Computed values

Calculations on tetragonal Ru5Nb2TaB2 (#127) with r²SCAN yield a Ta 5d partial density of states at the Fermi level per eV per Ta atom of 0.073, a Nb 4d partial density of states at the Fermi level per eV per Nb atom of 0.43, a Ru 4d partial density of states at the Fermi level per eV per Ru atom of 0.16 and a B 2p partial density of states at the Fermi level per eV per B atom of 0.038.
With r²SCAN, we obtain for trigonal Hg3Cd2MgTe6 (#156) a minimum optical phonon frequency ω_min at the Γ point (imaginary modes negative) of 14.84 cm-1, an average lattice thermal conductivity at 300 K of 1.308 W m-1 K-1, a basal-plane (⊥ c) lattice thermal conductivity at T = 300 K of 1.450 W m-1 K-1 and a κ_l,avg (300 K, no isotope scattering) of 1.316 W m-1 K-1.
With r²SCAN, we obtain for orthorhombic SnPdTe (#29) a bare Drude plasma energy of 1.59 eV, a minimum unscreened ħω_p over polarizations of 1.44 eV, an energy of the lowest plasmon mode of 15.67 eV, a total solar absorptance of an opaque surface of 42 %, a luminous transmittance T_lum for a 10 nm thin film of 15 % and an energy width ΔE of the hyperbolic window of 0.00 eV.
Calculations on Rb3Sm3US8 (R-3m) with r2SCAN+rVV10 yield a formation energy per atom of -2.08 eV per atom.
With r²SCAN, we obtain for IrB (P-6m2) an imaginary part of the dielectric constant due to interband transitions at 0.5 eV of 57, an imaginary part of the dielectric constant due to interband transitions at 0.75 eV of 42, an imaginary part of the dielectric constant due to interband transitions at 1 eV of 29, an imaginary part of the dielectric constant due to interband transitions at 1.25 eV of 22, an imaginary part of the dielectric constant due to interband transitions at 1.5 eV of 19 and an imaginary part of the dielectric constant due to interband transitions at 2 eV of 20.
Calculations on holes in rhombohedral TaCuO3 (#148) with HSE06+SOC (remark: The holes are so heavy that they may hop rather than move in bands, which the calculation assumes) yield a thermopower at 900 K for a doping level of 1e+18 cm⁻³ of 920 uV/K, a thermopower at 900 K for a doping level of 1e+19 cm⁻³ of 722 uV/K, a thermopower at 900 K for a doping level of 1e+20 cm⁻³ of 523 uV/K and a thermopower at 900 K for a doping level of 1e+21 cm⁻³ of 324 uV/K.
Calculations on tetragonal GaPtRhTi (#119) with r²SCAN yield a 3d-projected electron count per Ti site in the occupied bands of 2.8, an E_F-referenced center of mass of the occupied Ti 3d partial DOS of -2.97 eV, a 4d-projected electron count per Rh site in the occupied bands of 8.3, an E_F-referenced center of mass of the occupied Rh 4d partial DOS of -3.26 eV, a 5d-projected electron count per Pt site in the occupied bands of 8.9 and an E_F-referenced center of mass of the occupied Pt 5d partial DOS of -4.57 eV.
With r²SCAN, we obtain for cubic PbMgLi2 (#225) a 6s-projected electron count per Pb site in the occupied bands of 1.7, an E_F-referenced center of mass of the occupied Pb 6s partial DOS of -8.78 eV, a 6p-projected electron count per Pb site in the occupied bands of 4.1 and an E_F-referenced center of mass of the occupied Pb 6p partial DOS of -2.13 eV.
With HSE06+SOC, we obtain for electrons in Sn2Ta2O7 (Fd-3m) a (S²σ/τ)_max at T = 300 K of 17 ×10¹⁰ W/(m K² s), a (S²σ/τ)_max at T = 600 K of 26 ×10¹⁰ W/(m K² s) and a (S²σ/τ)_max at T = 900 K of 31 ×10¹⁰ W/(m K² s).
With r²SCAN, we obtain for Sr5Cu2O8 (I4/mmm) a c_V(298 K) of 0.450 J/g·K.
Calculations on orthorhombic GaBa2TeSe5 (#36) with r2SCAN+rVV10 yield a volume of 29.5 A^3/atom.
With r2SCAN and r2SCAN+rVV10, we obtain for tetragonal ordered CdTe0.5Se0.5 (#115) (remark: signs depend on the cell's orientation) a clamped-ion electro-optic coefficient r51 of -3.96 pm/V and a clamped-ion electro-optic coefficient r13 of -3.95 pm/V.
Calculations on Sc3Bi2Se (Immm) with PBEsol yield a minimum optical phonon frequency ω_min at the Γ point (imaginary modes negative) of 42.46 cm-1.
With r²SCAN, we obtain for tetragonal NbSc3 (#139) a DOS at the Fermi level of 0.79 per eV per atom.
With r2SCAN+rVV10 shifted to the HSE06 gap, we obtain for monoclinic AlAgBa2S4 (#14) a direct-transition absorption onset at α = 1 × 10⁴ cm⁻¹ of 3.59 eV, a calculated onset–gap separation (E_onset − E_gap) of 0.57 eV, a direct-transition absorption onset at α = 10 × 10⁴ cm⁻¹ of 4.12 eV, a direct absorption coefficient at 589 nm of 0.00 per μm and a photovoltaic efficiency limit of a 0.5 μm film from direct optical transitions of 0.9 %.
With PBEsol, we obtain for beta-TaNO (#14) ((010)-plane biaxial strain: +1.6%) (remark: without LO-TO splitting) an ω_max(Γ) of 818 cm-1. Measurements on unstrained TaNO (P21/c) find a highest zone-centre phonon of 835 cm⁻¹ (powder, Raman at ambient conditions).
With PBEsol, we obtain for tetragonal AlZn2AgO4 (#121) (remark: doubtful: the gap is so narrow that the bands may be inverted) an effective mass of electrons of 0.21 mₑ.
With r2SCAN+U+rVV10, we obtain for monoclinic Co4YbBaO7 (#9) a volume of 13.3 A^3/atom. In experiments on Co4YbBaO7 (P31c), the volume is 13.37 Å³/atom (diffraction).
With r2SCAN+rVV10 with HSE06 band edges, we obtain for a missing Te atom in tetragonal ZnAg2SiTe4 (#82) (at the chemical potential limit most favorable to the defect) (remark: further charges may be stable) an E_form at the VBM (q = +2) of 2.08 eV, an E_form at the VBM (q = +1) of 2.18 eV, an E_form at the VBM (q = 0) of 2.10 eV, an E_form at the VBM (q = -1) of 3.08 eV and an E_form at the VBM (q = -2) of 4.10 eV.
Calculations on tetragonal ZnCdMg30O32 (#123) with r2SCANh yield a total (electronic + ionic) dielectric constant of 10.3.
With r2SCAN+SOC, we obtain for cubic ReCoBa2O6 (#225) a Co orbital moment for magnetization along [1 −1 1] of 0.118 μB, a Re orbital moment for magnetization along [1 −1 1] of -0.089 μB, a Co orbital moment for magnetization along [110] of 0.126 μB and a Re orbital moment for magnetization along [110] of -0.104 μB.
With TM, we obtain for a (10-10) film of MgCd3Zn2S6 (about 12 Å thick ({11-20} on the underlying hexagonal axes)) a calculated direct gap E_g,dir of 2.304 eV.
Calculations on orthorhombic In4PtPdBa2 (#38) with r²SCAN yield a plasma frequency of 3.63 eV, a root-mean-square Fermi velocity of 5.79 ×10⁵ m/s, a bulk resistivity × electron mean free path of 22.9 ×10⁻¹⁶ Ω m², a minimum unscreened plasma frequency of 3.54 eV, a largest intraband plasma frequency of 3.69 eV and a ρλ along the most favorable axis of 22.4 ×10⁻¹⁶ Ω m².
Calculations on tetragonal In2Sr5Ge (#140) with r²SCAN yield a 4p-projected electron count per Ge site in the occupied bands of 4.2 and an E_F-referenced center of mass of the occupied Ge 4p partial DOS of -1.11 eV.
Calculations on tetragonal NiFeMo2 (#123) with r²SCAN yield a Mo 4d partial density of states at the Fermi level per eV per Mo atom of 0.62, a Fe 3d partial density of states at the Fermi level per eV per Fe atom of 0.73 and a Ni 3d partial density of states at the Fermi level per eV per Ni atom of 0.65.
Calculations on orthorhombic SnAlMg6 (#38) with r²SCAN yield a DOS at the Fermi level of 0.35 per eV per atom.
With HSE06+SOC, we obtain for electrons in TlSbF6 (R-3m) a thermopower at 300 K for a doping level of 1e+18 cm⁻³ of -572 uV/K, a thermopower at 300 K for a doping level of 1e+19 cm⁻³ of -375 uV/K, a thermopower at 300 K for a doping level of 1e+20 cm⁻³ of -187 uV/K and a thermopower at 300 K for a doping level of 1e+21 cm⁻³ of -57 uV/K.
Calculations on holes in Sr4V2O9 (P-3c1) with HSE06+SOC (remark: The holes are so heavy that they may hop rather than move in bands, which the calculation assumes) yield a thermopower at 300 K for a doping level of 1e+18 cm⁻³ of 840 uV/K, a thermopower at 300 K for a doping level of 1e+19 cm⁻³ of 641 uV/K, a thermopower at 300 K for a doping level of 1e+20 cm⁻³ of 442 uV/K and a thermopower at 300 K for a doping level of 1e+21 cm⁻³ of 240 uV/K.
Calculations on α-BeI2 (#72) with r2SCAN+rVV10 yield a K_0 of 10 GPa.
With r²SCAN, we obtain for a Sb atom occupying a Mo lattice site (5-fold site) in triclinic Mo2TlO2Cl7 (#2) (site fraction 1/8) a total magnetic moment per cell of 6.999 μB and a maximum site-projected spin moment of 0.871 μB.
With r2SCAN+rVV10, we obtain for FrBaSbS4 (P21/m) a V_zz at the Fr nucleus of 11.0 ×10²¹ V/m², an asymmetry parameter of the electric field gradient at Fr of 0.97, a V_zz at the Ba nucleus of -6.28 ×10²¹ V/m², an asymmetry parameter of the electric field gradient at Ba of 0.41, a Ba quadrupolar coupling constant C_Q (absolute value) of 35.8 MHz and a position of the highest-frequency peak in the barium NQR spectrum of 18.4 MHz.
With r²SCAN, we obtain for cubic Mn23Th6 (#225) a magnetic moment of 1.02 μB/atom.